Crystal & Method & Mean atomic volume [A^3/atom] & experiment \\
\hline
perovskite-type SmRh$_{3}$B & r2SCAN & 14.9 & volume 14.76 Å³/atom (diffraction) \\